* tetragonal ScGeSe in P4/nmm: DFT (r2SCAN) volume 19.6 Å³/atom
* trigonal CaGaTeO<sub>6</sub> in P-31c: DFT (r2SCAN) volume 12.7 Å³/atom
* monoclinic Ba<sub>4</sub>PtHgI<sub>2</sub> in P2/m: r2SCAN+rVV10 volume 40.9 Å³/atom
* phenacite-type lithium molybdate: r2SCANh volume 13.3 Å³/atom; vs experimental value: volume 13.49 Å³/atom (150 K, diffraction)
* C21H24O8S2 in P1: r2SCAN+rVV10 volume 9.5 Å³/atom
* Zn2(PO4)(OH) in P-1: DFT (r2SCAN) volume 10.8 Å³/atom; vs experimental value: volume 10.82 Å³/atom (diffraction)
* monoclinic Cs<sub>2</sub>PaSnTe<sub>4</sub> in P2/m: r2SCAN+rVV10 volume 40.5 Å³/atom
* cubic Cd<sub>4</sub>Te<sub>3</sub>Se in P-43m: r2SCAN+rVV10 volume 33.0 Å³/atom